Calculated properties

Calculations on LuAuO2 [R-3m] (temperature: 300) with Boltzmann equation in r2SCAN yield an orientationally averaged κ_lat at room temperature from r2SCAN of 7.4 W/mK.

With Boltzmann equation in r2SCAN, we obtain for Zn₂GaTaN₄ [I4̄] (temperature: 300) an orientationally averaged κ_lat at room temperature from r2SCAN of 47.0 W/mK, a smallest principal value of the lattice thermal conductivity tensor at room temperature from the Boltzmann transport equation with r²SCAN of 46.48 W/mK, an anisotropy factor κ_lat(max)/κ_lat(min) at room temperature from the BTE with the r2SCAN meta-GGA of 1.03, a mean relative phonon linewidth at room temperature (BTE, r2SCAN) of 0.6 % and a ratio of coherence conductivity κc to total lattice thermal conductivity κL at room temperature (BTE with the r2SCAN functional) of 0.0 %.

With Boltzmann equation in r2SCAN, we obtain for Na₂Sn₂O₅ [Cmcm] (temperature: 300) an orientationally averaged κ_lat at room temperature from r2SCAN of 6.23 W/mK, a smallest principal value of the lattice thermal conductivity tensor at room temperature from the Boltzmann transport equation with r²SCAN of 2.64 W/mK, an anisotropy factor κ_lat(max)/κ_lat(min) at room temperature from the BTE with the r2SCAN meta-GGA of 4.64, a mean relative phonon linewidth at room temperature (r2SCAN) of 2.3 % and a ratio of coherence conductivity κc to total lattice thermal conductivity κL at room temperature (BTE with the r2SCAN functional) of 6 %.

Calculations on Li₂TiO₃ [Cmc2₁] (temperature: 300) with Boltzmann equation in r2SCAN yield an orientationally averaged κ_lat at room temperature from r2SCAN of 12.1 W/mK, a smallest principal value of the lattice thermal conductivity tensor at room temperature from the Boltzmann transport equation with r²SCAN of 9.84 W/mK, an anisotropy factor κ_lat(max)/κ_lat(min) at room temperature from the BTE with the r2SCAN meta-GGA of 1.58, a mean relative phonon linewidth at room temperature (BTE, r2SCAN) of 1.5 % and a ratio of coherence conductivity κc to total lattice thermal conductivity κL at room temperature (BTE with the r2SCAN functional) of 3 %. As measured, Li2TiO3 (C2/c) has a thermal conductivity of 3 W/(m K) (polycrystal, 300 K, laser flash diffusivity and heat capacity).

With Boltzmann equation in r2SCAN, we obtain for CaFe2O4-type BaHo₂O₄ (temperature: 300) an orientationally averaged κ_lat at room temperature from r2SCAN of 6.15 W/mK, a smallest principal value of the lattice thermal conductivity tensor at room temperature from the Boltzmann transport equation with r²SCAN of 3.91 W/mK, an anisotropy factor κ_lat(max)/κ_lat(min) at room temperature from the BTE with the r2SCAN meta-GGA of 2.47, a mean relative phonon linewidth at room temperature (r2SCAN) of 2.2 % and a ratio of coherence conductivity κc to total lattice thermal conductivity κL at room temperature (BTE with the r2SCAN functional) of 6 %.

With Boltzmann equation in r2SCAN, we obtain for K₄Al₃Si₃O₁₂Cl [P4̄3n] (temperature: 300) an orientationally averaged κ_lat at room temperature from r2SCAN of 2.33 W/mK, a smallest principal value of the lattice thermal conductivity tensor at room temperature from the Boltzmann transport equation with r²SCAN of 2.33 W/mK, an anisotropy factor κ_lat(max)/κ_lat(min) at room temperature from the BTE with the r2SCAN meta-GGA of 1.00, a mean relative phonon linewidth at room temperature (BTE, r2SCAN) of 2.8 % and a ratio of coherence conductivity κc to total lattice thermal conductivity κL at room temperature (BTE with the r2SCAN functional) of 24 %.

Calculations on FrAl₃O₅ [C2/c] (temperature: 300) with Boltzmann equation in r2SCAN yield an orientationally averaged κ_lat at room temperature from r2SCAN of 1.62 W/mK, a smallest principal value of the lattice thermal conductivity tensor at room temperature from the Boltzmann transport equation with r²SCAN of 0.96 W/mK, an anisotropy factor κ_lat(max)/κ_lat(min) at room temperature from the BTE with the r2SCAN meta-GGA of 2.45, a mean relative phonon linewidth at room temperature (BTE, r2SCAN) of 2.7 % and a ratio of coherence conductivity κc to total lattice thermal conductivity κL at room temperature (BTE with the r2SCAN functional) of 24 %.

Calculations on AgZn₂InS₄ [Pmn2₁] (temperature: 300) with Boltzmann equation in r2SCAN yield an orientationally averaged κ_lat at room temperature from r2SCAN of 3.94 W/mK, a smallest principal value of the lattice thermal conductivity tensor at room temperature from the Boltzmann transport equation with r²SCAN of 3.47 W/mK, an anisotropy factor κ_lat(max)/κ_lat(min) at room temperature from the BTE with the r2SCAN meta-GGA of 1.24, a mean relative phonon linewidth at room temperature (BTE, r2SCAN) of 1.5 % and a ratio of coherence conductivity κc to total lattice thermal conductivity κL at room temperature (BTE with the r2SCAN functional) of 3 %.

Calculations on spinel MgRh₂O₄ (temperature: 300) with Boltzmann equation in r2SCAN yield an orientationally averaged κ_lat at room temperature from r2SCAN of 55.9 W/mK, a smallest principal value of the lattice thermal conductivity tensor at room temperature from the Boltzmann transport equation with r²SCAN of 55.93 W/mK, an anisotropy factor κ_lat(max)/κ_lat(min) at room temperature from the BTE with the r2SCAN meta-GGA of 1.00, a mean relative phonon linewidth at room temperature (BTE, r2SCAN) of 0.5 % and a ratio of coherence conductivity κc to total lattice thermal conductivity κL at room temperature (BTE with the r2SCAN functional) of 1 %.

Calculations on Li₃VO₄ [P4̄3m] (temperature: 300) with Boltzmann equation in r2SCAN yield an orientationally averaged κ_lat at room temperature from r2SCAN of 19.3 W/mK.

Calculations on BiCd2VO6 [Cmc21] (temperature: 300) with Boltzmann equation in r2SCAN yield an orientationally averaged κ_lat at room temperature from r2SCAN of 2.05 W/mK, a smallest principal value of the lattice thermal conductivity tensor at room temperature from the Boltzmann transport equation with r²SCAN of 1.46 W/mK, an anisotropy factor κ_lat(max)/κ_lat(min) at room temperature from the BTE with the r2SCAN meta-GGA of 1.91, a mean relative phonon linewidth at room temperature (BTE, r2SCAN) of 4.4 % and a ratio of coherence conductivity κc to total lattice thermal conductivity κL at room temperature (BTE with the r2SCAN functional) of 20 %.

Calculations on Na₂HgTiO₄ [P2/c] (temperature: 300) with Boltzmann equation in r2SCAN yield an orientationally averaged κ_lat at room temperature from r2SCAN of 2.86 W/mK.

With Boltzmann equation in r2SCAN, we obtain for ordered Mg₀.₅Zn₀.₅F₂ [P2₁/c] (temperature: 300) an orientationally averaged κ_lat at room temperature from r2SCAN of 7.97 W/mK, a smallest principal value of the lattice thermal conductivity tensor at room temperature from the Boltzmann transport equation with r²SCAN of 7.03 W/mK, an anisotropy factor κ_lat(max)/κ_lat(min) at room temperature from the BTE with the r2SCAN meta-GGA of 1.35 and a ratio of coherence conductivity κc to total lattice thermal conductivity κL at room temperature (BTE with the r2SCAN functional) of 7 %.

With Boltzmann equation in r2SCAN, we obtain for TlP₂N₃F₂ [Fdd2] (temperature: 300) an orientationally averaged κ_lat at room temperature from r2SCAN of 2.41 W/mK, a smallest principal value of the lattice thermal conductivity tensor at room temperature from the Boltzmann transport equation with r²SCAN of 2.22 W/mK, an anisotropy factor κ_lat(max)/κ_lat(min) at room temperature from the BTE with the r2SCAN meta-GGA of 1.20, a mean relative phonon linewidth at room temperature (BTE, r2SCAN) of 2.6 % and a ratio of coherence conductivity κc to total lattice thermal conductivity κL at room temperature (BTE with the r2SCAN functional) of 12 %.

With Boltzmann equation in r2SCAN, we obtain for half-Heusler TiNiSn [F4̄3m] (temperature: 300) an orientationally averaged κ_lat at room temperature from r2SCAN of 17.7 W/mK. Experiment gives TiNiSn (F-43m) a thermal conductivity of 7 W/(m K) (half-Heusler, 298 K, cast, total).

With Boltzmann equation in r2SCAN, we obtain for NaHoTiO₄ [P4̄2₁m] (temperature: 300) an orientationally averaged κ_lat at room temperature from r2SCAN of 2.45 W/mK, a smallest principal value of the lattice thermal conductivity tensor at room temperature from the Boltzmann transport equation with r²SCAN of 1.21 W/mK, an anisotropy factor κ_lat(max)/κ_lat(min) at room temperature from the BTE with the r2SCAN meta-GGA of 2.53, a mean relative phonon linewidth at room temperature (r2SCAN) of 5.4 % and a ratio of coherence conductivity κc to total lattice thermal conductivity κL at room temperature (BTE with the r2SCAN functional) of 28 %.